First-principles data

Within DFT-r2SCAN, Ta₂O₅ (tantalum(V) oxide) [#59] (calculated at 300 K) is found to have a wavenumber below which vibrational modes carry 50% of the heat current of 90 cm-1 and a wavenumber below which vibrational modes carry 90% of the heat current of 282 cm-1.
Within DFT-r2SCAN, an excess electron self-trapped as a small polaron in Cu₂Ga₂TeS₃ [#5] (remark: no self-trapped carrier was found) is found to have a trapping energy of 0.00 eV.
Within r²SCAN with HSE06 band edges, Li in an interstitial position in Wadsley–Roth Nb₉O₂₁(PO₄) [#82] (in the growth regime where the defect forms most readily) (remark: further charges may be stable; By its imaginary polar vibration the perfect crystal would distort at 0 K, and these numbers are for the undistorted form) is found to have a formation energy (charge +1, Fermi level at VBM) of -3.03 eV.
Ga4InAs5 [I-4m2] was studied in DFT-r2SCAN, where its harmonic mean of the directional hole effective masses equals 0.099 mₑ.
Within DFT-r2SCAN, Li₂IrCuH₆ [#164] is found to have a calculated smallest direct gap of 1.71 eV and a calculated band gap including spin-orbit coupling of 1.17 eV.
Within DFT-r2SCAN, Ta₄Nb₅V [#123] (remark: metallic, and in good metals electrons carry most of the heat) is found to have a bulk modulus divided by modulus of rigidity of 3.93, a longitudinal acoustic velocity of 4.49 km s⁻¹, a transverse sound velocity of 1.96 km s⁻¹, an average sound velocity of 2.21 km s⁻¹, a θD of 253 K and a minimum phonon thermal conductivity of 0.69 W/(m·K).
Within r²SCAN+rVV10 shifted to the HSE06 gap, BaMoO₄Cl [#12] is found to have a static index of refraction (electronic only) of 1.86, an electronic contribution to the dielectric constant of 3.46, a 589 nm refractive index of 1.89, a birefringence Δn at long wavelengths of 0.172, an optical anisotropy Δn (589 nm) of 0.185 and an Abbe number of 35.
In₂GeSe₄ [#12] was studied in DFT-HSE06, where its calculated smallest direct gap equals 0.93 eV and its calculated band gap including spin-orbit coupling equals 0.54 eV.
Within MACE-MPA-0 (machine-learned potential), epsilon-tetramanganese nitride (remark: without LO-TO splitting) is found to have a highest phonon wavenumber at q = 0 (without LO–TO splitting) of 633 cm-1.
Within DFT-PBEsol, LaAuCdSb2 [P3m1] (remark: without LO-TO splitting) is found to have a highest phonon wavenumber at q = 0 (without LO–TO splitting) of 155 cm-1.
rutile-type ruthenium oxide ((001)-plane biaxial strain: -1%) was studied in DFT-PBEsol, where its cell volume per atom equals 10.2 Å³/atom. When unstrained RuO2 (P42/mnm) is measured, the volume is 10.46 Å³/atom (diffraction).
Within r²SCAN+rVV10, Rb2HgZn2Se4 [C2/m] is found to have a calculated bandgap of 1.14 eV.
Within DFT-r2SCAN, the (110) surface of Pr2AuP3 [Pnma] is found to have a surface energy σ of 0.95 J m⁻².
Interstitial B diffusion in orthorhombic disilicon dinitride oxide (q=-1) was studied in DFT-r2SCAN, where its migration barrier in the (0 0 1) plane equals 3.39 eV and its upper bound for the barrier height of long-range 3-D migration equals 3.63 eV.
Within r²SCAN+rVV10, RbUTeSe [#160] is found to have a local magnetic moment on U of 2.75 μB, a local magnetic moment on Te of -0.05 μB and a local magnetic moment on Se of -0.04 μB.
Within DFT-r2SCAN, MgCoNi₁₄ [#38] is found to have a closest Co–Ni contact distance of 2.44 Å, a dNN(Ni–Ni) of 2.45 Å and a closest Mg–Ni contact distance of 2.48 Å.
the ZrCu₅ (110) surface [#216] (terminated by half a layer of Cu, with ZrCu₃ beneath) was studied in DFT-r2SCAN, where its surface relaxation Δz of the outer Cu atoms (relative to the slab center, outward positive) equals -0.09 Å.
Ca₄ErO(BO₃)₃ [#8] was studied in DFT-r2SCAN, where its effective mass mn* for electrons 7° away from the c axis equals 0.45 mₑ, its electron effective mass along b equals 0.75 mₑ and its effective electron mass at 7° to the a* axis equals 0.94 mₑ.
Sr₄ZnIn [#123] was studied in AM05, where its lowest Γ-point phonon frequency excluding acoustic modes (imaginary reported as negative) equals 41.52 cm-1.
N-type conduction in MgGeAs₂ (magnesium germanium diarsenide) [#122] was studied in r²SCAN+SOC, where its (PF/τ)_max (300 K) equals 23 ×10¹⁰ W/(m K² s), its (PF/τ)_max (600 K) equals 60 ×10¹⁰ W/(m K² s) and its (PF/τ)_max (900 K) equals 88 ×10¹⁰ W/(m K² s).
YFeB₁₄ [#74] was studied in DFT-r2SCAN, where its dNN(B–B) equals 1.73 Å, its closest Fe–B contact distance equals 2.13 Å and its closest Y–B contact distance equals 2.48 Å.
Within DFT-r2SCAN, AgZn2Al2 [R-3m] is found to have a cell volume per atom of 15.6 Å³/atom.
Ta incorporated on the Ga sublattice in beta-gallia [#12] (Wyckoff site 4i, x = 0.34, y = 0, z = 0.19) was studied in DD-RSH-CAM (remark: further charges may be stable), where its ZPL energy for hole capture by the +1 charge state equals 4.69 eV, its relaxation energy E_rel (hole capture, initial charge +1) equals 1.16 eV, its ⟨ħω⟩ (h⁺ capture, initial q = +1) equals 77 meV, its lower-bound estimate of the Huang–Rhys parameter S for hole trapping in charge state +1 equals 15.0, its classical nonradiative hole-trapping barrier (defect charge +1 before capture) equals 2.70 eV and its luminescence band maximum for radiative capture of a hole by the defect with charge +1 equals 3.53 eV.
K3Mn2PaSe6 [C2/m] was studied in r²SCAN+rVV10 shifted to the HSE06 gap, where its calculated optical absorption onset relative to Eg equals 0.06 eV, its E_onset (direct absorption, α = 10/μm) equals 2.76 eV, its α_dir(589 nm) equals 0.00 per μm and its maximum theoretical PV efficiency for a 0.5-micrometer-thick absorber (direct absorption only) equals 10.5 %.
Within DFT-r2SCAN, La₄AuGeN [#63] is found to have an absolute value of eQV_zz/h at the nitrogen nucleus of 1.31 MHz and a N NQR frequency ν_NQR (highest line) of 1.00 MHz.
Within r²SCAN+SOC, Ba2SrRhO6 [Fm-3m] is found to have a magneto-crystalline anisotropy energy density K_MCA of 0.17 MJ/m³ and a MAE of 0.16 meV per magnetic atom.
C₁₀H₁₈O₄ [#2] was studied in DFT-HSE06, where its calculated bandgap equals 4.95 eV.
Ba2BiInO6 [Fm-3m] was studied in r²SCAN+SOC (remark: The undoped crystal's own electrons and holes change the coefficient by 10 μV/K or more up to 10¹⁹ per cm³ at 300 K, up to 10²⁰ at 600 K and up to 10²¹ at 900 K, and the second set's often at heavier doping and lower temperature too. Those values, of which some even have their sign reversed, hang on the gap, and on giving electrons and holes the same relaxation time. r2SCAN usually makes a gap too narrow. HSE06 gives these bands a gap of 0.89 eV), where its ni(300 K) equals 1.7e+18 per cm³, its ni(600 K) equals 1.2e+19 per cm³ and its ni(900 K) equals 3.2e+19 per cm³.
Within DFT-r2SCAN, CaNi₅ [#191] is found to have a local magnetic moment on Ca of -0.05 μB.
Within PET-MAD-S 1.6 (machine-learned potential), ordered Hf₀.₂Zr₀.₈N [#139] is found to have a lowest Γ-point phonon frequency excluding acoustic modes (imaginary reported as negative) of 86.26 cm-1.
An excess electron self-trapped as a small polaron in Cu₂InBSe₄ [#82] was studied in DFT-r2SCAN (remark: no self-trapped carrier was found), where its trapping energy equals 0.00 eV.
LaAgZnAs₂ [#156] (at the lattice parameters of LaAgZnP₂) was studied in MS2, where its calculated direct band gap equals 0.464 eV.